First-principles data

Calculations on BaPtAl3 [I4mm] with HSE06 hybrid DFT (remark: without LO-TO splitting) yield a highest zone-center phonon of 265 cm-1.

With r2SCAN meta-GGA, we obtain for ThOS [P4/nmm, tetragonal] (remark: without LO-TO splitting) a highest zone-center phonon of 484 cm-1.

With r2SCAN+D3(BJ), we obtain for Hf4Ta4Se3S [I4mm, tetragonal] (remark: without LO-TO splitting) a highest zone-center phonon of 308 cm-1.

With r2SCAN meta-GGA, we obtain for Ca2P2Se6 [P21/c, monoclinic] (remark: without LO-TO splitting) a highest zone-center phonon of 485 cm-1.

Calculations on FeCo3Pd2 [P-3m1, trigonal] with r2SCAN meta-GGA (remark: without LO-TO splitting) yield a highest zone-center phonon of 257 cm-1.

Calculations on Pb4CdS3Se2 [I4mm, tetragonal] with DFT (PBEsol) (remark: doubtful: differences from other cells or methods may come from unequal k-meshes, smearings or other settings; without LO-TO splitting) yield a highest zone-center phonon of 211 cm-1.

With DFT (PBEsol), we obtain for USi3 [Pm-3m, cubic] (ε_biax = +1.5% in the (001) plane, all other strains zero) (remark: without LO-TO splitting) a highest zone-center phonon of 313 cm-1.

Calculations on Au4Ag2ZnCd [I4/mmm, tetragonal] (ε_[110] = +1%, uniaxial) with PET-MAD-S 1.6 (machine-learned potential) (remark: without LO-TO splitting) yield a highest zone-center phonon of 164 cm-1.

With MACE-MPA-0 (machine-learned potential), we obtain for SrPt2ZnAl [I-4m2] (remark: without LO-TO splitting) a highest zone-center phonon of 256 cm-1.

Calculations on CaCu3Co4O12 [Im-3, cubic] with r2SCAN+U (remark: without LO-TO splitting) yield a highest zone-center phonon of 701 cm-1.

Calculations on AlPbTe3 [P-31m] with DFT-LDA (remark: without LO-TO splitting) yield a highest zone-center phonon of 257 cm-1.

With r2SCAN meta-GGA, we obtain for La3AuGa2 [P4/mmm, tetragonal] (under biaxial strain of -0.75% in the (001) plane) (remark: without LO-TO splitting) a highest zone-center phonon of 135 cm-1.

Experimentally, unstrained HfO2 (P21/c) has a highest zone-centre phonon of 773 cm⁻¹ (Raman scattering). With r2SCAN meta-GGA, we obtain for HfO2 [P42/nmc, tetragonal] (under biaxial strain of +2.4% in the (100) plane) (remark: without LO-TO splitting) a highest zone-center phonon of 672 cm-1.

Calculations on Cd2SiS4 [I-42m] (+1% uniaxial strain along [100]) with DFT (PBEsol) (remark: without LO-TO splitting) yield a highest zone-center phonon of 525 cm-1.

With r2SCAN meta-GGA, we obtain for RbCrF6 [R-3] (remark: without LO-TO splitting) a highest zone-center phonon of 661 cm-1.

Calculations on Ti3Au [P4/mmm, tetragonal] with r2SCAN meta-GGA (remark: without LO-TO splitting) yield a highest zone-center phonon of 272 cm-1.

With DFT (PBEsol), we obtain for Mg2Sn2Se3Te [Cm, monoclinic] (under biaxial strain of -1% in the (100) plane) (remark: without LO-TO splitting) a highest zone-center phonon of 238 cm-1.

Calculations on C7H3IN4 [P21, monoclinic] (1.5 GPa) with PET-OMAD-S+D3(BJ) (machine-learned potential) (remark: without LO-TO splitting) yield a highest zone-center phonon of 3128 cm-1.

With DFT (PBEsol), we obtain for Ru3PtNi2 [P3m1, trigonal] (remark: without LO-TO splitting) a highest zone-center phonon of 282 cm-1.

Calculations on YInTe2 [Amm2, orthorhombic] with DFT (PBEsol) (remark: without LO-TO splitting) yield a highest zone-center phonon of 169 cm-1.

With r2SCAN+U, we obtain for Ba3Fe2ZrO9 [P-3m1, trigonal] (remark: has imaginary modes; without LO-TO splitting) a highest zone-center phonon of 724 cm-1.

Calculations on SnSiO4 [I-4, tetragonal] (2.5 GPa) with DFT (PBEsol) (remark: without LO-TO splitting) yield a highest zone-center phonon of 938 cm-1.

With SevenNet-0 (machine-learned potential), we obtain for K2BaTa2O7 [I4/mmm, tetragonal] (remark: without LO-TO splitting) a highest zone-center phonon of 769 cm-1.

With r2SCAN meta-GGA, we obtain for D024 HfPd3 [P63/mmc, hexagonal] (remark: without LO-TO splitting) a highest zone-center phonon of 218 cm-1.

With DFT (PBEsol), we obtain for SrZnO2 [R-3m, rhombohedral] (3 GPa) (remark: without LO-TO splitting) a highest zone-center phonon of 780 cm-1.

Calculations on Zr4AgAl3 [I4/mmm, tetragonal] with HSE06 hybrid DFT (remark: without LO-TO splitting) yield a highest zone-center phonon of 321 cm-1.

With r2SCAN+U, we obtain for Na2Ni3(PO4)2(OH)2 [C2/m, monoclinic] (remark: without LO-TO splitting) a highest zone-center phonon of 3500 cm-1.

Calculations on In3P2As [P63mc, hexagonal] with GFN1-xTB (tight binding) (remark: without LO-TO splitting) yield a highest zone-center phonon of 349 cm-1.

Calculations on Ta3W3Ru2 [Immm] with MACE-MPA-0 (machine-learned potential) (remark: without LO-TO splitting) yield a highest zone-center phonon of 168 cm-1.

With r2SCAN meta-GGA, we obtain for Sr2BiRhO6 [C2/m, monoclinic] (remark: has imaginary modes; without LO-TO splitting) a highest zone-center phonon of 577 cm-1.

With DFT-LDA, we obtain for MgNiSi [P4/nmm] (remark: without LO-TO splitting) a highest zone-center phonon of 363 cm-1.

With r2SCAN meta-GGA, we obtain for Mg6GeO8 [Fm-3m] (remark: without LO-TO splitting) a highest zone-center phonon of 630 cm-1.